Computed values

Formula  Symmetry  Case  expt.  Functional  Volume per atom [Å^3/atom]
inverse perovskite Rb$_{3}$AuO  -  -  volume = 33.29 Å³/atom (diffraction)  SevenNet-0 (machine-learned potential)  35.2
In$_{5}$Sb$_{3}$S$_{3}$  No. 25  -  -  DFT (PBEsol)  32.7
Li$_{2}$PbGeS$_{4}$  No. 121  -  -  hybrid DFT (HSE06)  20.8
Mo3WN2  Pmm2  +1% uniaxial strain along [001]  -  hybrid DFT (HSE06)  11.8